DFT results

[r²SCAN+rVV10 shifted to the HSE06 gap] Pb9(ClO4)2F16 in R-3: photon energy hν at the 1 per micron onset of direct absorption = 6.19 eV, theoretical optical absorption onset relative to Eg = 0.08 eV, photon energy hν at the 10 per micron onset of direct absorption = 6.34 eV, optical absorption coefficient for vertical transitions at a wavelength of 589 nm = 0.00 per μm, ideal solar cell efficiency η (thickness L = 0.5 μm, direct absorption) = 0.0 %
[r²SCAN] Cu₈In (0001) in #162: surface energy per unit area = 1.11 J m⁻²
[r²SCAN] YPdIn₆ in #123: optical dielectric constant (real part, 633 nm) = -7.6, optical dielectric constant (imaginary part, 633 nm) = 35
[r²SCAN+rVV10] I-42d CuInS2(110) on P-4m2 CdZnTe2(100) [zincblende (110)]: shortest film–substrate distance = 2.64 Å
[r²SCAN] Y₄MgPd₅ in #123: bulk modulus = 97 GPa
[r²SCAN+rVV10 with HSE06 band edges] P42/ncm AuI(001) on P63mc AlN(10-10): band offset VBM(AuI) − VBM(AlN) = 1.40 eV, band offset CBM(AuI) − CBM(AlN) = -2.14 eV
[G0W0+BSE] Pb₂AlNbO₆ in #225: index of refraction at 589 nm (excitons included) = 2.846
[HSE] amorphous Si2N2O, Co on Si's site, mean over sites (remark: this method failed its lab check in oxides; a learned potential made the glass): (0/−1) thermodynamic transition level above the valence band edge = 0.89 eV, (0/−1) thermodynamic transition level below the conduction band edge = 3.79 eV, (−1/−2) thermodynamic transition level above the valence band edge = 2.26 eV, (−1/−2) thermodynamic transition level below the conduction band edge = 2.43 eV, (+1/−1) thermodynamic transition level below the conduction band edge = 4.12 eV
[r²SCAN] SnNbO4 in Cm (remark: signs depend on the cell's orientation): piezoelectric modulus d31 = 8.0 pC/N, piezoelectric modulus d32 = -10.4 pC/N, piezoelectric modulus d33 = 2.9 pC/N, piezoelectric modulus d35 = 8.2 pC/N
[HSE] Bi2Sb4O8Se in P-1: minimum optical phonon frequency ω_min at the Γ point (imaginary modes negative) = 15.44 cm-1
[r²SCAN+rVV10] Cr(110) on Mo2N(001) (anti-anatase structure) (remark: this method failed its lab check): work of separation = 3.73 J m⁻², Wad (capped at 2γ_metal) = 3.73 J m⁻², θc = 79 degrees
[r²SCAN] CdZnGe₂As₄ in #82, temp. 600 K: 50% quantile of the κL-weighted phonon frequency distribution for a 100 nm grain size = 51 cm-1, 90% quantile of the κL-weighted phonon frequency distribution for a 100 nm grain size = 126 cm-1
[r²SCAN+rVV10] orthorhombic Ba₂SiP₄: me* = 1.10 mₑ
[HSE] Pb(AsF₆)F in #2: theoretical minimum direct band gap = 6.07 eV, theoretical band gap with SOC = 5.87 eV, theoretical minimum vertical band gap in the presence of SOC = 5.91 eV
[r²SCAN] Na3In3HfS8 in R-3m: magnitude of e²qQ/h at the In site = 37.0 MHz, highest nuclear quadrupole resonance frequency of indium = 6.17 MHz, electric field gradient Vzz at Hf = 2.18 ×10²¹ V/m², EFG asymmetry parameter η at the Hf site = 0.00, magnitude of e²qQ/h at the Hf site = 177 MHz, highest nuclear quadrupole resonance frequency of hafnium = 38.0 MHz
[r²SCAN] Sr₂Au₁₂Zn₅ in #166: shortest Au–Zn bond length = 2.64 Å, nearest-neighbour Zn–Zn distance = 2.67 Å, shortest Sr–Au bond length = 3.31 Å
[r²SCAN] Dy3BeCrS7 in P63: specific isochoric heat capacity cv at T = 298 K = 0.343 kJ/(kg K)
[r²SCAN+rVV10] AlSb in F-43m: bulk modulus = 57 GPa [lab value: bulk modulus 58.2 GPa]
[r²SCAN] Sc2TiO5 in Cmc21, (100) surface, ending in Sc2TiO5 over Sc2TiO5: surface energy per unit area = 1.00 J m⁻²
[HSE06 with spin–orbit coupling] Ba₂TaO₃N in #63, p-type carriers: thermopower at 600 K for a doping level of 1e+18 cm⁻³ = 589 μV K⁻¹, thermopower at 600 K for a doping level of 1e+19 cm⁻³ = 390 μV K⁻¹, thermopower at 600 K for a doping level of 1e+20 cm⁻³ = 194 μV K⁻¹, thermopower at 600 K for a doping level of 1e+21 cm⁻³ = 41 μV K⁻¹
[r²SCAN+rVV10] C₁₆H₃₈N₄O₄ in #2: theoretical VBM–CBM gap = 6.03 eV
[PET-OMAD-S (machine-learned potential)] Zn2SnSiAs4 in I-42m, -1.6% biaxial strain in the (001) plane: average volume per atom = 22.8 Å³/atom
[r²SCAN] ZrNi4In in F-43m (remark: metallic, and in good metals electrons carry most of the heat): electronic thermal conductivity LσT at 300 K (Wiedemann–Franz) = 16 W/m-K, Pugh ratio (K/G) = 2.43, longitudinal sound velocity = 5.55 km s⁻¹, sound velocity vT (shear mode) = 2.86 km s⁻¹, average speed of sound = 3.20 km s⁻¹, Debye characteristic temperature = 401 K, minimum phonon thermal conductivity = 1.1 W/m-K
[r²SCAN] Ca₂MgGeN in #123: unscreened Drude plasma frequency ħω_p = 3.31 eV, smallest principal value of unscreened ħω_p = 2.19 eV, position of the lowest plasmon resonance = 2.06 eV, transparency window width above the plasmon energy = 0.00 eV, total solar absorptance of an opaque surface = 60 %, luminous transmittance of a 10 nm thick film = 57 %
[vdW-DF3-opt2] Tl4CdI6 in P4/mnc: ΔHf = -0.63 eV/atom
[r²SCAN shifted to the HSE06 gap] NaPtUS₃ in #63: theoretical optical absorption onset relative to Eg = 0.14 eV, photon energy hν at the 10 per micron onset of direct absorption = 1.37 eV, optical absorption coefficient for vertical transitions at a wavelength of 589 nm = 20 per μm, ideal solar cell efficiency η (thickness L = 0.5 μm, direct absorption) = 28.2 %
[r²SCAN] MnAl₂ in #141: d ln μ/d ln V of the magnetic moment μ = 1.36, inverse volume compressibility = 99.2 GPa
[r²SCAN] Ba₃SiS₄O in #160, constrained to the Ba₃GeS₄O lattice: minimum optical phonon frequency ω_min at the Γ point (imaginary modes negative) = 35.91 cm-1
[r²SCAN] Rh₂CrIn in #139: shortest Rh–Cr bond length = 2.71 Å, shortest Rh–In bond length = 2.71 Å
[r²SCAN] SrRhZnGa in #160: interband imaginary permittivity ε″ at 0.5 eV = 55, interband imaginary permittivity ε″ at 0.75 eV = 33, interband imaginary permittivity ε″ at 1 eV = 27, interband imaginary permittivity ε″ at 1.25 eV = 18, interband imaginary permittivity ε″ at 1.5 eV = 12, interband imaginary permittivity ε″ at 2 eV = 7.7
[r²SCAN+U] Co₃(SeO₃)₃·H₂O in #2: Curie-Weiss temperature θCW = -38 K
[HSE06+D3] ZnPo in F-43m: theoretical VBM–CBM gap = 0.62 eV